Calculated properties

1. carborundum (SiC) (P63mc, No. 186): DFT (r2SCAN) (remark: without LO-TO splitting) highest-frequency Γ mode without LO–TO splitting 970 cm^-1; vs observed: SiC (3-layer polytype, F-43m): highest zone-centre phonon 795 cm⁻¹ (Raman)